{"compound": "NaBa3IrO6", "space_group": "R-3c", "method": "HSE06", "largest magnitude of the magnetisation integrated over one Ir-centred atomic sphere [Bohr magnetons]": 0.90, "largest magnitude of the magnetisation integrated over one O-centred atomic sphere [Bohr magnetons]": 0.18}
{"compound": "Sr2Co(SeO3)2Cl2", "space_group": "P21/c", "method": "HSE06", "largest magnitude of the magnetisation integrated over one Co-centred atomic sphere [Bohr magnetons]": 2.63}
{"compound": "CoRb2F5", "space_group": "#47", "method": "HSE06", "largest magnitude of the magnetisation integrated over one Co-centred atomic sphere [Bohr magnetons]": 3.18, "largest magnitude of the magnetisation integrated over one F-centred atomic sphere [Bohr magnetons]": 0.12}
{"compound": "InAg2CaF8", "space_group": "#10", "method": "HSE06", "largest magnitude of the magnetisation integrated over one Ag-centred atomic sphere [Bohr magnetons]": 0.34}
{"compound": "RuMnZnO6", "space_group": "#102", "method": "HSE06", "largest magnitude of the magnetisation integrated over one Mn-centred atomic sphere [Bohr magnetons]": 2.60, "largest magnitude of the magnetisation integrated over one Ru-centred atomic sphere [Bohr magnetons]": 1.04, "largest magnitude of the magnetisation integrated over one O-centred atomic sphere [Bohr magnetons]": 0.18}
{"compound": "Cr2Si2O7", "space_group": "#12", "method": "HSE06", "largest magnitude of the magnetisation integrated over one Cr-centred atomic sphere [Bohr magnetons]": 2.48}
{"compound": "ReCrO4", "space_group": "#12", "method": "HSE06", "largest magnitude of the magnetisation integrated over one Cr-centred atomic sphere [Bohr magnetons]": 2.39, "largest magnitude of the magnetisation integrated over one Re-centred atomic sphere [Bohr magnetons]": 0.48, "experiment": "ordered moment 1.91 μB (for Cr, 2 K, neutron powder diffraction), ordered moment 0.3 μB (for Re, 2 K, neutron powder diffraction)"}
{"compound": "V2PtTe6", "space_group": "#12", "method": "HSE06", "largest magnitude of the magnetisation integrated over one V-centred atomic sphere [Bohr magnetons]": 1.46}
{"compound": "TiSe", "space_group": "Pnma", "method": "HSE06", "largest magnitude of the magnetisation integrated over one Ti-centred atomic sphere [Bohr magnetons]": 0.23}
{"compound": "CuBaAs2O7", "space_group": "#14", "method": "HSE06", "largest magnitude of the magnetisation integrated over one Cu-centred atomic sphere [Bohr magnetons]": 0.77}
{"compound": "NiBa2Te3O12", "space_group": "#166", "method": "HSE06", "largest magnitude of the magnetisation integrated over one Ni-centred atomic sphere [Bohr magnetons]": 1.72}
{"compound": "TaRhNiO6", "space_group": "#102", "method": "HSE06", "largest magnitude of the magnetisation integrated over one Ni-centred atomic sphere [Bohr magnetons]": 1.66, "largest magnitude of the magnetisation integrated over one Rh-centred atomic sphere [Bohr magnetons]": 0.90, "largest magnitude of the magnetisation integrated over one O-centred atomic sphere [Bohr magnetons]": 0.13}
{"compound": "VRb2Cl4F", "space_group": "#123", "method": "HSE06", "largest magnitude of the magnetisation integrated over one V-centred atomic sphere [Bohr magnetons]": 1.56}
{"compound": "CuC10N2H8Cl4", "space_group": "#2", "method": "HSE06", "largest magnitude of the magnetisation integrated over one Cu-centred atomic sphere [Bohr magnetons]": 0.69}
{"compound": "TiCoCa2O6", "space_group": "#14", "method": "HSE06", "largest magnitude of the magnetisation integrated over one Co-centred atomic sphere [Bohr magnetons]": 0.97}
{"compound": "Fe2CoNiSr4O12", "space_group": "#8", "method": "HSE06", "largest magnitude of the magnetisation integrated over one Fe-centred atomic sphere [Bohr magnetons]": 3.30, "largest magnitude of the magnetisation integrated over one Co-centred atomic sphere [Bohr magnetons]": 2.56, "largest magnitude of the magnetisation integrated over one Ni-centred atomic sphere [Bohr magnetons]": 1.19, "largest magnitude of the magnetisation integrated over one O-centred atomic sphere [Bohr magnetons]": 0.19}
{"compound": "MnTlK2I6", "space_group": "#1", "method": "HSE06", "largest magnitude of the magnetisation integrated over one Mn-centred atomic sphere [Bohr magnetons]": 4.52, "largest magnitude of the magnetisation integrated over one Tl-centred atomic sphere [Bohr magnetons]": 0.18}
{"compound": "Cu2SeBr3", "space_group": "#12", "method": "HSE06", "largest magnitude of the magnetisation integrated over one Cu-centred atomic sphere [Bohr magnetons]": 0.34, "largest magnitude of the magnetisation integrated over one Br-centred atomic sphere [Bohr magnetons]": 0.10}
{"compound": "Li4CoFe3P4O16", "space_group": "#6", "method": "HSE06", "largest magnitude of the magnetisation integrated over one Fe-centred atomic sphere [Bohr magnetons]": 3.46, "largest magnitude of the magnetisation integrated over one Co-centred atomic sphere [Bohr magnetons]": 2.64}
{"compound": "Yb2CoFeO6", "space_group": "C2/m", "method": "HSE06", "largest magnitude of the magnetisation integrated over one Fe-centred atomic sphere [Bohr magnetons]": 3.98, "largest magnitude of the magnetisation integrated over one Yb-centred atomic sphere [Bohr magnetons]": 0.99, "largest magnitude of the magnetisation integrated over one Co-centred atomic sphere [Bohr magnetons]": 0.13, "largest magnitude of the magnetisation integrated over one O-centred atomic sphere [Bohr magnetons]": 0.10}
{"compound": "K4As3", "space_group": "#63", "method": "HSE06", "largest magnitude of the magnetisation integrated over one As-centred atomic sphere [Bohr magnetons]": 0.14}
{"compound": "Mg2MnAsO6", "space_group": "P1", "method": "HSE06", "largest magnitude of the magnetisation integrated over one Mn-centred atomic sphere [Bohr magnetons]": 3.31}
{"compound": "InMoO4", "space_group": "Cmmm", "method": "HSE06", "largest magnitude of the magnetisation integrated over one Mo-centred atomic sphere [Bohr magnetons]": 0.54}
{"compound": "Ag2PO4", "space_group": "#2", "method": "HSE06", "largest magnitude of the magnetisation integrated over one Ag-centred atomic sphere [Bohr magnetons]": 0.53}
{"compound": "Ra2YWO6", "space_group": "R-3m", "method": "HSE06", "largest magnitude of the magnetisation integrated over one W-centred atomic sphere [Bohr magnetons]": 0.42}
{"compound": "Cs2CeV3F12", "space_group": "R-3m", "method": "HSE06", "largest magnitude of the magnetisation integrated over one V-centred atomic sphere [Bohr magnetons]": 2.02, "largest magnitude of the magnetisation integrated over one Ce-centred atomic sphere [Bohr magnetons]": 0.94}
{"compound": "CrCoCsCl6", "space_group": "#5", "method": "HSE06", "largest magnitude of the magnetisation integrated over one Cr-centred atomic sphere [Bohr magnetons]": 2.77, "largest magnitude of the magnetisation integrated over one Co-centred atomic sphere [Bohr magnetons]": 2.68}
{"compound": "CrNa4O4", "space_group": "#2", "method": "HSE06", "largest magnitude of the magnetisation integrated over one Cr-centred atomic sphere [Bohr magnetons]": 1.53}
{"compound": "Ta2CrZn2O8", "space_group": "#15", "method": "HSE06", "largest magnitude of the magnetisation integrated over one Cr-centred atomic sphere [Bohr magnetons]": 3.11}
{"compound": "LiVH4P4O14", "space_group": "P-1", "method": "HSE06", "largest magnitude of the magnetisation integrated over one V-centred atomic sphere [Bohr magnetons]": 1.54}
{"compound": "Fe3CrV4O16", "space_group": "C2", "method": "HSE06", "largest magnitude of the magnetisation integrated over one Fe-centred atomic sphere [Bohr magnetons]": 3.99, "largest magnitude of the magnetisation integrated over one Cr-centred atomic sphere [Bohr magnetons]": 2.39}
{"compound": "Ti4MnNiZnMgO12", "space_group": "#1", "method": "HSE06", "largest magnitude of the magnetisation integrated over one Mn-centred atomic sphere [Bohr magnetons]": 4.13, "largest magnitude of the magnetisation integrated over one Ni-centred atomic sphere [Bohr magnetons]": 1.71}